Calculated properties

[DFT (r2SCAN)] Mn3La4O12 [#148]: maximum atomic magnetic moment μ_max = 2.31 Bohr magnetons, J_s = 0.00 T, min(E_non-FM) − E_FM = -18 meV per magnetic atom
[DFT-PBE] schreibersite (NiFe2P): maximum atomic magnetic moment μ_max = 2.26 Bohr magnetons, J_s = 1.10 T, magnitude of the spin polarisation P at the Fermi energy = 30 %, min(E_non-FM) − E_FM = 25 meV per magnetic atom
[DFT-PBE] GdAu6Si2 [P4/mmm]: maximum atomic magnetic moment μ_max = 6.95 Bohr magnetons, J_s = 0.00 T, magnitude of the spin polarisation P at the Fermi energy = 0.0 %, min(E_non-FM) − E_FM = -7 meV per magnetic atom
[DFT (r2SCAN)] Sc2FeMnO6 [#7]: maximum atomic magnetic moment μ_max = 3.77 Bohr magnetons, J_s = 0.00 T, min(E_non-FM) − E_FM = -116.1 meV per magnetic atom
[DFT (r2SCAN)] VFeCu2O4 [#11]: maximum atomic magnetic moment μ_max = 3.82 Bohr magnetons, J_s = 0.00 T, min(E_non-FM) − E_FM = -44 meV per magnetic atom
[DFT (r2SCAN)] MnBiSr3F5 [#129]: maximum atomic magnetic moment μ_max = 4.12 Bohr magnetons, J_s = 0.00 T, min(E_non-FM) − E_FM = -334 meV per magnetic atom
[r²SCAN+rVV10] spinel cadmium chromium sulfide [#227]: maximum atomic magnetic moment μ_max = 2.79 Bohr magnetons, J_s = 0.52 T, min(E_non-FM) − E_FM = 12 meV per magnetic atom [experiment: ordered moment 3 μB (normal cubic spinel, single crystal, for Cr, 2 K, SQUID magnetometry), saturation moment per atom 0.8571 μB]
[r²SCAN+U] CoRuO4 [I41md]: maximum atomic magnetic moment μ_max = 1.03 Bohr magnetons, J_s = 0.06 T, magnitude of the spin polarisation P at the Fermi energy = 33 %, min(E_non-FM) − E_FM = -14.8 meV per magnetic atom